First-principles data

[DFT-LDA] CaTiCu2Ge (I-4m2): atomic volume = 16.6 Å³ per atom
[r2SCAN meta-GGA] Rh2Ti (#62): atomic volume = 14.2 Å³ per atom
[DFT-LDA] CrS (P63/mmc) (remark: not the ground state; doubtful: it relaxed to a cell whose proportions differ from the given one's by over 8%): atomic volume = 11.9 Å³ per atom; vs experiment: volume 14.81 Å³/atom (diffraction)
[DFT-LDA] AlB3As4 (R3m), at 8 GPa: atomic volume = 14.3 Å³ per atom
[BEEF-vdW] gallium(III) oxide (#194): atomic volume = 10.7 Å³ per atom; vs experiment: Ga2O3 (C2/m): volume 10.44 Å³/atom (273 K, diffraction)
[OFR2] titanium aluminum carbide 312 (#194): atomic volume = 12.6 Å³ per atom
[HSE06+D3] Ca2Hg5Cd5O12H2Cl2 (#160): atomic volume = 16.0 Å³ per atom
[SevenNet-l3i5 (machine-learned potential)] CaNi2Al (P4/mmm): atomic volume = 15.4 Å³ per atom
[EAM (force field)] MoTi4 (#87): atomic volume = 17.2 Å³ per atom
[r2SCAN meta-GGA] TiMoGe2Si2 (C2): atomic volume = 14.6 Å³ per atom
[r2SCAN meta-GGA] AuGe (#65), spin-restricted: atomic volume = 20.2 Å³ per atom
[r2SCAN meta-GGA] SnPb3S4 (#166), at 2 GPa: atomic volume = 25.3 Å³ per atom
[r2SCAN meta-GGA] Ni13Fe3 (#38): atomic volume = 10.8 Å³ per atom
[PET-MAD-S 1.6 (machine-learned potential)] Ti6Zr3CN2 (#12): atomic volume = 15.3 Å³ per atom
[r2SCAN meta-GGA] In3IrSc12 (#123): atomic volume = 22.3 Å³ per atom
[r2SCAN meta-GGA] Ru2Sc3Si3 (#63): atomic volume = 16.8 Å³ per atom
[r2SCAN meta-GGA] Ta2EuS6 (#60): atomic volume = 22.1 Å³ per atom
[HSE06 hybrid DFT] CsTl2NbTe4 (I-42m): atomic volume = 41.4 Å³ per atom
[HSE06 hybrid DFT] CdPb3S3Se (R3m): atomic volume = 25.5 Å³ per atom
[r2SCANh] Zn2GeSiSb3P (#1): atomic volume = 25.4 Å³ per atom
[PET-MAD-S 1.6 (machine-learned potential)] Al2Ag2Sr (#129): atomic volume = 22.1 Å³ per atom
[r2SCAN meta-GGA] Ca2C (#225): atomic volume = 20.4 Å³ per atom
[r2SCAN meta-GGA] Sr2Cu2NpS5 (C2/m): atomic volume = 21.7 Å³ per atom
[HSE06 hybrid DFT] SrSi2-type barium disilicide, biaxially strained by +1.2% in the (001) plane: atomic volume = 25.6 Å³ per atom; vs experiment: unstrained BaSi2 (P-3m1): volume 25.20 Å³/atom (diffraction)